## Gd2N [R-3m]
hybrid DFT (HSE06) results
volume: 22.1 Å³/atom

## AlGaIn2Se6 [R3m, #160], -0.75% uniaxial strain along [11-20]
r2SCAN+D3(BJ) results
volume: 25.3 Å³/atom

## BiMg3O5 [P-1]
r2SCAN+rVV10 results
volume: 11.1 Å³/atom

## ruthenium aluminide [P4/mmm, #123]
DFT (PBEsol) results
volume: 13.2 Å³/atom
experiment: RuAl (Pm-3m): volume = 13.39 Å³/atom (diffraction)

## Al10CeMn2 [Cmcm, #63]
DFT (r2SCAN) results
volume: 16.3 Å³/atom

## CeNiC2 [Amm2]
OFR2 results
volume: 12.8 Å³/atom

## cerium oxytelluride [I4/mmm, #139]
MACE-MPA-0 (machine-learned potential) results
volume: 21.0 Å³/atom
experiment: volume = 21.57 Å³/atom (diffraction)

## Pt3S [Cmcm, #63]
DFT (PBEsol) results
volume: 15.9 Å³/atom

## LaPSSr [R3m, #160]
TM results
volume: 27.5 Å³/atom

## IrLa6O12 [R-3, #148], +0.8% uniaxial strain along [0001]
r2SCANh results
volume: 16.0 Å³/atom

## Ag2CeCl8Li [P2/m, #10]
r2SCAN+rVV10 results
volume: 24.5 Å³/atom

## ScPd7 [Fm-3m]
DFT (r2SCAN) results
volume: 15.3 Å³/atom

## Sb2AsS2 [C2/m], at 2 GPa
HSE06+D3(BJ) results
volume: 21.6 Å³/atom
experiment: Sb2AsS2 (C2/m) at ambient pressure: volume = 24.04 Å³/atom (diffraction)

## BiInMg [F-43m, #216]
r2SCAN+rVV10 results
volume: 28.9 Å³/atom

## Ni3PtSi4Y2 [P-4m2, #115]
DFT (r2SCAN) results
volume: 15.2 Å³/atom

## CuFeGa2Rh4 [P4/mmm, #123]
DFT (r2SCAN) results
volume: 13.3 Å³/atom

## Y2Pt3GaGe4 [P-4m2]
DFT (r2SCAN) results
volume: 18.4 Å³/atom

## Pd3PtAu [P21/c]
DFT (r2SCAN) results
volume: 15.5 Å³/atom

## BiFe2O9Si2 [P1, #1]
r2SCAN+U+rVV10 results
volume: 12.4 Å³/atom

## O12P3Sb2 [R-3, #148]
DFT (r2SCAN) results
volume: 13.6 Å³/atom
experiment: O12P3Sb2 (P21/c): volume = 12.75 Å³/atom (293 K, diffraction)

## Gd3O6Y [R-3, #148]
DFT (r2SCAN) results
volume: 15.6 Å³/atom

## InPtPu [P-62m, #189]
DFT (r2SCAN) results
volume: 22.4 Å³/atom

## Ga4SSe4Te [Pmm2, #25], 2 + 2 superlattice
SevenNet-0 (machine-learned potential) results
volume: 29.5 Å³/atom

## AgMn4Se8Zn [F-43m, #216]
DFT (r2SCAN) results
volume: 21.9 Å³/atom

## AgAuGe2S4Se2 [Cm, #8]
BEEF-vdW results
volume: 26.7 Å³/atom

## Cd3Pb2SeTe4 [I4mm, #107]
DFT (PBEsol) results
volume: 28.8 Å³/atom

## wurtzite magnesium telluride
DFT (PBEsol) results
volume: 33.5 Å³/atom
experiment: volume = 33.00 Å³/atom (diffraction)

## Au2GeHgTe4 [I-42m, #121]
DFT (PBEsol) results
volume: 31.0 Å³/atom

## S4SrY2 [I-42d, #122]
DFT (r2SCAN) results
volume: 22.2 Å³/atom

## Cu4PtSi [C2/m, #12]
DFT (r2SCAN) results
volume: 12.3 Å³/atom

## AuCuO4Y2 [P-6m2, #187]
DFT (r2SCAN) results
volume: 15.9 Å³/atom

## AgCuSi2Sr [I-4m2, #119]
DFT (PBEsol) results
volume: 18.2 Å³/atom